Simulation summary

## trigonal ordered In0.25Al0.75Sb0.5As0.5 [No. 156]
PBEsol results
average volume per atom: 27.1 Å3/atom

## Na6I5Br [C2/m]
r²SCAN+rVV10 results
average volume per atom: 31.5 Å3/atom

## orthorhombic La3TiO4Cl5 [No. 62], -2% biaxial strain in the (100) plane
HSE06 results
average volume per atom: 19.0 Å3/atom

## In2AlBAs4 [Amm2]
PET-OMAD-S (machine-learned potential) results
average volume per atom: 22.8 Å3/atom

## Ca4ZnAl [P4/mmm]
r2SCAN results
average volume per atom: 30.8 Å3/atom

## triclinic AgCuGa2SeSTe2 [No. 1]
HSE06 results
average volume per atom: 25.4 Å3/atom

## orthorhombic CaMgY4O8 [No. 38]
PBEsol results
average volume per atom: 13.4 Å3/atom

## cubic Ti3PSe3 [No. 214]
r2SCAN results
average volume per atom: 18.9 Å3/atom

## tetragonal GaZrTe [No. 129]
r2SCAN results
average volume per atom: 22.0 Å3/atom

## rock-salt scandium phosphide
PET-OMAD-S (machine-learned potential) results
average volume per atom: 18.0 Å3/atom
experiment: volume 18.74 Å³/atom (diffraction)

## hexagonal La5In3 [No. 193]
r2SCAN results
average volume per atom: 34.6 Å3/atom

## monoclinic Ba2SrTeO6 [No. 12]
r2SCAN results
average volume per atom: 15.9 Å3/atom

## monoclinic CuH10C10P2O2I [No. 5]
r²SCAN+rVV10 results
average volume per atom: 12.1 Å3/atom
experiment: volume 12.50 Å³/atom (103 K, diffraction)

## monoclinic ordered CuSiAs1.5P0.5 [No. 5]
r2SCAN results
average volume per atom: 19.6 Å3/atom

## InGa5As5Sb [P3m1]
vdW-DF3-opt1 results
average volume per atom: 24.8 Å3/atom

## stannite-type CZTSe
PET-OMAD-S (machine-learned potential) results
average volume per atom: 22.6 Å3/atom
experiment: volume 22.93 Å³/atom (diffraction)

## monoclinic gallium(III) sulfide (Ga2S3) [No. 15]
r2SCAN results
average volume per atom: 22.7 Å3/atom
experiment: Ga2S3 (Cc): volume 21.34 Å³/atom (294 K, diffraction)

## trigonal Li2HfAsP [No. 156]
r2SCAN results
average volume per atom: 17.5 Å3/atom

## hexagonal Zr3Cu4Sn2 [No. 189]
r2SCAN results
average volume per atom: 17.7 Å3/atom

## triclinic BaSc2Sn3 [No. 2]
r2SCAN results
average volume per atom: 29.7 Å3/atom

## hexagonal BaIn2As2 [No. 194]
r²SCAN+rVV10 results
average volume per atom: 29.8 Å3/atom

## monoclinic PbVO3 [No. 11]
r²SCAN+U results
average volume per atom: 14.9 Å3/atom
experiment: PbVO3 (P4mm): volume 13.53 Å³/atom (300 K, diffraction)

## SrW0.5Cr0.5O4 [I41/a], random alloy
r2SCAN results
average volume per atom: 14.3 Å3/atom

## RhNbO4 [I41md]
r2SCAN results
average volume per atom: 11.2 Å3/atom